Calculated properties

Q: What does r2SCAN give for orthorhombic BiMg₂O₆V (space group No. 62)?
A: The electronic permittivity is 3.77, the ionic permittivity is 8.31, the refractive index is 1.94, the birefringence is 0.147, the reflectance below the gap is 0.103 and the electronic polarisability is 15.1 Å³ per formula unit.

Q: What does r2SCAN and r2SCAN+rVV10 give for tetragonal AlCuTe₄Zn₂ (space group No. 121) (remark: signs depend on the cell's orientation)?
A: The Pockels coefficient (r41) is -3.04 pm/V and the Pockels coefficient (r63) is -2.85 pm/V.

Q: What does r2SCAN+rVV10 give for rhombohedral Br₆In₂NaSc (space group No. 146)?
A: The hole mass (in the ab plane) is 3.0 m_e and the hole mass (along c) is 1.1 m_e.

Task: estimate the r2SCAN result for tetragonal Ca₅InZn₂ (space group No. 140).
Answer: plasma frequency 3.08 eV, rms Fermi velocity 4.06 ×10⁵ m/s, resistivity times mean free path 22.3 ×10⁻¹⁶ Ω m², lowest plasma frequency 2.54 eV, highest plasma frequency 3.32 eV and resistivity times mean free path along best axis 19.2 ×10⁻¹⁶ Ω m²

Task: estimate the r2SCAN result for monoclinic AsCa₃Hg₂P₃ (space group No. 8).
Answer: energy of formation -0.8 eV per atom

Q: What does r2SCAN give for delta-Y2S3 (space group P21/m)?
A: The mean longitudinal polar phonon is 39 meV.

Q: What does r2SCAN give for Y3Au4Al4 (space group Immm)?
A: The reflectance (450 nm) is 49 %, the reflectance (550 nm) is 50 %, the reflectance (633 nm) is 51 % and the reflectance (650 nm) is 50 %.

Task: estimate the r2SCAN+rVV10 result for C10H17Br2N3 (space group P21).
Answer: electron mass (along b) 4.0 m_e

Q: What does r2SCAN + spin-orbit coupling give for n-type conduction in monoclinic As₂Zn (space group No. 14) (remark: The undoped crystal's own electrons and holes change the coefficient by 10 μV/K or more up to 10¹⁸ per cm³ at 600 K and up to 10¹⁹ at 900 K, and the second set's often at heavier doping and lower temperature too. Those values hang on the gap, and on giving electrons and holes the same relaxation time. r2SCAN usually makes a gap too narrow. HSE06 gives these bands a gap of 0.91 eV)?
A: The Seebeck coefficient at 600 K (doping 1e+18 per cm³) is -386 μV/K, the Seebeck coefficient at 600 K (doping 1e+19 per cm³) is -230 μV/K, the Seebeck coefficient at 600 K (doping 1e+20 per cm³) is -144 μV/K and the Seebeck coefficient at 600 K (doping 1e+21 per cm³) is -64 μV/K.

Q: What does r2SCAN give for tetragonal HfNbSn₄ (space group No. 140)?
A: The reflectance (450 nm) is 53 %, the reflectance (550 nm) is 53 %, the reflectance (633 nm) is 53 % and the reflectance (650 nm) is 54 %.

Q: What does r2SCAN+D3(BJ) give for GaAl3N4 (space group R3m)?
A: The static permittivity is 8.

Task: estimate the a photodiode's simulation (drift-diffusion, with HSE06's gap and AMSET on r2SCAN+U's bands) result for BaNiO2 (space group Cmcm).
Answer: photodiode bandwidth 2.37 GHz, bandwidth-efficiency product 0.53 GHz and saturation current density 2708.5 A/cm²

Q: What does HSE12s give for tetragonal GaSr₃ (space group No. 123) (remark: without LO-TO splitting)?
A: The top optical phonon is 109 cm⁻¹.

Task: estimate the r2SCAN result for triclinic Ag₂AlF₆Pd (space group No. 2).
Answer: Curie Weiss temperature 0.82 K

Task: estimate the r2SCAN+rVV10 result for the InGaP₂(100) [P4̄m2] [zincblende (110)]/ZnSe(110) [F4̄3m] heterojunction (remark: not checked against measurements).
Answer: valence offset (film less substrate) 0.50 eV and conduction offset (film less substrate) 0.10 eV

Q: What does r2SCAN give for tetragonal Mo5Si3 (space group I4/mcm)?
A: The compliances at 0 K (S11 + S12) is 1.93 1/TPa, the compliances at 0 K (S13) is -0.71 1/TPa and the compliances at 0 K (S33) is 2.96 1/TPa.

Task: estimate the r2SCAN result for monoclinic GaO₄Rb₂Sc (space group No. 10).
Answer: lowest optical phonon at the zone centre (negative if imaginary) 79.51 cm⁻¹, mean electronic relative permittivity 3.776 and long-wavelength refractive index (mean over directions) 1.943

Task: estimate the r2SCAN+D3(BJ)-ATM+SOC result for C4H6N2Te2Ge (space group Pmmn) (at 2 GPa).
Answer: calculated band gap 2.3 eV

When C2CuRb (P42/mmc) is measured, the volume is 25.13 Å³/atom (diffraction).
Task: estimate the MS2 result for tetragonal C₂CuRb (space group No. 131).
Answer: volume 25 Å³ per atom

Task: estimate the r2SCAN result for orthorhombic Au₄La₂Rh₃ (space group No. 69).
Answer: net spin moment (with spin-orbit coupling) 1.31 μB per formula unit

Q: What does r2SCAN+DMFT at 600 K with a fixed double counting, paramagnetic give for orthorhombic Cu₃Te₅Ti₂Tl (space group No. 63) (double counting: fixed, bands: r2scan, kelvin: 600)?
A: The paramagnet's gap by DMFT is 0.0 eV, the paramagnet's largest lasting local moment along one axis by DMFT is 1.06 μB and the largest instantaneous local moment along one axis by DMFT is 1.66 μB.

Task: estimate the r2SCAN+rVV10 result for orthorhombic Ba₂Bi₃ (space group No. 71).
Answer: highest mode slope 6.2 cm-1/GPa, highest mode Gruneisen parameter 2.10, least Gruneisen parameter of modes from 50 cm-1 1.1 and bulk modulus 37 GPa

Q: What does r2SCAN give for elpasolite-type F₆GaK₂Na (space group No. 225)?
A: The electron density of states mass is 0.56 m_e, the effective density of conduction states at 300 K is 1e+19 per cm³, the distance to the next conduction band is 3.46 eV, the hole mass is 5.4 m_e, the hole density of states mass is 18 m_e and the effective density of valence states at 300 K is 1.8e+21 per cm³.

Task: estimate the r2SCAN result for orthorhombic LuO₃Pr (space group No. 62).
Answer: nearest neighbours (Lu–O) 2.19 Å and nearest neighbours (Pr–O) 2.36 Å

Q: What does r2SCAN give for Ca3Pt3Ge (space group C2/m) (remark: metallic, and in good metals electrons carry most of the heat)?
A: The bulk over shear modulus is 2.86, the longitudinal sound speed is 3.59 km/s, the transverse sound speed is 1.75 km/s, the mean sound speed is 1.97 km/s, the Debye temperature is 209 K and the minimum lattice thermal conductivity is 0.50 W/(m K).

Q: What does r2SCAN give for rhombohedral BaCa₆O₁₇V₄ (space group No. 166)?
A: The field gradient Vzz (Ba) is 14.5 ×10²¹ V/m², the field gradient's asymmetry (Ba) is 0.00, the quadrupole coupling size (Ba) is 82.6 MHz, the highest NQR line (Ba) is 41.3 MHz, the field gradient Vzz (Ca) is 3.19 ×10²¹ V/m² and the field gradient's asymmetry (Ca) is 0.22.

Experiment gives unstrained MoNiO4 (P2/c) a band gap of 1.7 eV (polycrystal, 295 K, optical reflectance edge).
Task: estimate the PBEsol+DMFT result for wolframite-type MoNiO₄ (space group No. 13) (-3% (001) biaxial strain).
Answer: calculated band gap 2.5 eV

Task: estimate the r2SCAN+rVV10 result for Rb2PdBr3Cl (space group Amm2).
Answer: energy above hull 1 meV/atom, cohesive energy 3.11 eV/atom and density 3.79 g/cm³

Q: What does r2SCAN give for Na4Hf2Ge3O12 (space group R-3c)?
A: The calculated least direct gap is 4.44 eV and the calculated band gap with spin-orbit coupling is 4.44 eV.

Task: estimate the r2SCAN with HSE06 band edges result for Co on Mg's site in MgZn7O8 (space group Cm).
Answer: transition level above valence band (+2/+1) 0.34 eV, transition level below conduction band (+2/+1) 2.48 eV, transition level above valence band (+1/0) 1.52 eV and transition level below conduction band (+1/0) 1.30 eV

Q: What does PBEsol give for rhombohedral Al₂Co₄NiRu (space group No. 166)?
A: The calculated band gap is 0.0 eV.

Task: estimate the r2SCAN result for cubic MoN₄Zr₃ (space group No. 221).
Answer: density 7.57 g/cm³, energy above competing phases 116 meV/atom, cohesive energy 6.73 eV/atom and states at Fermi level 0.32 per eV per atom